Computed values

Compound & Symmetry & System & Theory & Remark & Result & lab value \\
\hline
Bi₂MgSnO₆ & R3 & - & r²SCAN & - & cell volume per atom 13 Å³ per atom & - \\
RbVBr₃ (101̄0) & P6₃/mmc & 19.0 Å slab & HSEsol & - & total magnetic moment per atom 0.6 Bohr magnetons per atom & - \\
Zn₂GaCr₃Se₈ & R3̄m & - & r²SCAN and PBEsol+U & - & ε∞ 12.0; vibrational part of the static dielectric constant 3.75; refraction index 3.47; optical birefringence 0.088; normal-incidence reflectivity from ε∞ 0.305; αe 55.5 Å³ per formula unit & - \\
VWMo₂Si₈ & Pmmm & - & PBEsol+DMFT & - & highest long-lived on-site d-electron moment in the paramagnetic (PM) phase 0.212 Bohr magnetons; highest instantaneous on-site magnetic moment of the d electrons 1.799 Bohr magnetons; ratio of the quasiparticle effective mass to the band mass 1.120 & - \\
Y₄Al₂S & C2/m & - & r²SCAN & - & ωp 2.30 eV; √⟨v_F²⟩ 2.91 ×10⁵ m/s; ρ·λ 29.7 ×10⁻¹⁶ Ω m²; ħω_p,min 1.15 eV; maximum plasma energy ħω_p 3.41 eV; ρλ product along the best axis 14.5 ×10⁻¹⁶ Ω m² & - \\
melt-quenched amorphous Se₀.₆₈Sb₀.₃₂ & - & - & r²SCAN+rVV10 & - & vibrational specific heat (harmonic, T = 100 K) 0.206 J/(g K); vibrational specific heat (harmonic, T = 150 K) 0.236 J/(g K); vibrational specific heat (harmonic, T = 200 K) 0.249 J/(g K); vibrational specific heat (harmonic, T = 250 K) 0.256 J/(g K); vibrational specific heat (harmonic, T = 300 K) 0.260 J/(g K); vibrational specific heat (harmonic, T = 400 K) 0.264 J/(g K) & - \\
Li₂Pt₂Zn₃Al & P4̄m2 & - & r²SCAN & - & theoretical bandgap energy 0.0 eV & - \\
hexagonal Be₃N₂ & - & (0001) in-plane biaxial strain of +3% & DD-r²SCANH & - & theoretical bandgap energy 5.6 eV & Be3N2 (Ia-3): band gap = 3.8 eV (film, ellipsometry) \\
SrAuInGa₂ & Imm2 & - & r²SCAN & - & wavelength of the dip in R(λ) 460 nm; reflectance at the dip minimum 54 % & - \\
TiVGaN & P6₃mc & - & r²SCAN & - & cell volume per atom 12 Å³ per atom & - \\
chekhovichite (Bi₂Te₂O₅(TeO₃)₂) & - & - & r²SCAN & without LO-TO splitting & ω_max(Γ) 770 cm⁻¹ & - \\
KRhSe2 & R-3m & (11-20) surface, 7.7 Å film & r²SCAN & - & avg. NN distance rNN 2.629 angstrom; extent of the slab's atomic coordinates along the surface normal 6.770 angstrom; shortest interatomic contact 2.373 angstrom & - \\
PtF₄ & Fdd2 & p-type transport & HSE06 with spin–orbit coupling & The holes are so heavy that they may hop rather than move in bands, which the calculation assumes & max. power factor/τ (T = 300 K) 7.0 ×10¹⁰ W/(m K² s); max. power factor/τ (T = 600 K) 8.0 ×10¹⁰ W/(m K² s); max. power factor/τ (T = 900 K) 8.4 ×10¹⁰ W/(m K² s) & - \\
I4̄2d AgInS₂(110)/I4̄2d ZnSnAs₂(110) stack & - & - & r²SCAN+rVV10 & not checked against measurements & valence band lineup (film measured from the substrate) -0.70 eV; conduction band lineup (film measured from the substrate) -0.18 eV & - \\
CuHgInTe₃ & Cm & n-type carriers & HSE06 with spin–orbit coupling & - & Seebeck coefficient at 600 K and a carrier concentration of 1e+18 cm⁻³ -209 uV/K; Seebeck coefficient at 600 K and a carrier concentration of 1e+19 cm⁻³ -89 uV/K & - \\
LaTiO₃ & R3̄c & - & r²SCAN+U & - & Pugh ratio (K/G) 2.60; longitudinal acoustic velocity 6.58 km s⁻¹; S-wave velocity VS 3.32 km s⁻¹; mean sound velocity vm 3.72 km s⁻¹; Debye temperature 477 K; κph,min 1.4 W/(m·K) & - \\
NaTbO2 & I41/amd & at 600 K & r²SCAN & - & a-axis lattice thermal conductivity of a single 100 nm grain 2.1 W/(m·K); lattice thermal conductivity along the b axis within a single 100 nm grain 2.1 W/(m·K); lattice thermal conductivity along the c axis within a single 100 nm grain 2.1 W/(m·K) & - \\
LiSr2Hg & Amm2 & - & r²SCAN+rVV10 & - & total magnetic moment per atom 0.0 Bohr magnetons per atom & - \\
gamma-InSe & R3m & - & vdW-DF2 & without LO-TO splitting & ω_max(Γ) 195 cm⁻¹ & highest zone-centre phonon = 225 cm⁻¹ (γ (3R), single crystal, A1 nonpolar mode, Raman scattering) \\
YNiIn & P-62m & - & r²SCAN & - & principal component of the electric field gradient at the yttrium site 1.69 ×10²¹ V/m²; EFG asymmetry parameter η at the Y site 0.76; principal component of the electric field gradient at the indium site -3.89 ×10²¹ V/m²; EFG asymmetry parameter η at the In site 0.38; magnitude of the In quadrupole coupling constant 72.6 MHz; highest-frequency In NQR line 12.0 MHz & - \\
Ba3Si4P6 & P21/m & at 600 K & r²SCAN & - & phonon thermal conductivity along the a axis 0.91 W/(m·K); LTC along the b-axis 0.58 W/(m·K); lattice thermal conductivity along the c axis 0.55 W/(m·K) & - \\
PdPtH6 & R-3 & -1.6% biaxial strain in the (10-10) plane & r²SCAN & - & theoretical bandgap energy 0.0 eV & - \\
BaAl(BO₃)F₂ & P6̄2c & Mg_Al defect, growth conditions most conducive to defect formation & r²SCAN with HSE06 band edges & - & E_form (EF at midgap) -0.25 eV & - \\
Ag₃ZnAl₆ & P3̄m1 & - & r²SCAN & - & volume-normalized absorption cross section of a small nanosphere in water (400–700 nm) 6.2 μm²/μm³; volume-normalized absorption cross section of a small nanosphere in water (700–1350 nm) 1.5 μm²/μm³ & - \\
SrSc2O4 & Fd-3m & - & r²SCAN & - & principal component of the electric field gradient at the strontium site 0.00 ×10²¹ V/m²; principal component of the electric field gradient at the scandium site -4.47 ×10²¹ V/m²; EFG asymmetry parameter η at the Sc site 0.00; magnitude of the Sc quadrupole coupling constant 23.8 MHz; highest-frequency Sc NQR line 5.10 MHz; principal component of the electric field gradient at the oxygen site -3.10 ×10²¹ V/m² & - \\
K₂ThMo₃O₁₂ & C2/c & - & r²SCAN & - & theoretical min. direct gap (incl. SOC) 3.07 eV & - \\
MnVSe₄ & C2/m & - & r²SCAN with spin–orbit coupling & - & V orbital magnetic moment (spin quantization axis along b) -0.024 Bohr magnetons & - \\
CrTiMoO₆ & P4₂nm & - & r²SCAN+U & - & occupation n_2p per O atom 4.9; mean energy of the filled oxygen 2p states measured from the valence band edge -3.65 eV & - \\
cubic BaTiO₃ & - & at 12 GPa & r²SCAN & - & conduction-band effective mass 0.60 mₑ & BaTiO3 (P4mm): electron mass = 6.5 m_e (n-type) \\
Ta₂Ni₃Si & R3̄m & - & r²SCAN & - & spectral width of the indefinite-permittivity range 0.00 eV; average interband contribution to Im(ε) in the 800–2500 nm range 43 & - \\
Ga₂RuO₆ & Pna2₁ & - & HSE & - & largest local moment 0.81 Bohr magnetons; volume magnetization μ0M 0.00 T; energy gain of the FM state over the most stable alternative spin configuration -4 meV per magnetic atom & - \\
monolayer BiOI on CuZn(110) & - & - & r²SCAN+rVV10 with HSE06 band edges & this method failed a lab check: a barrier's change between two contacts, against spectra & p-type Schottky barrier height 2.367 eV & - \\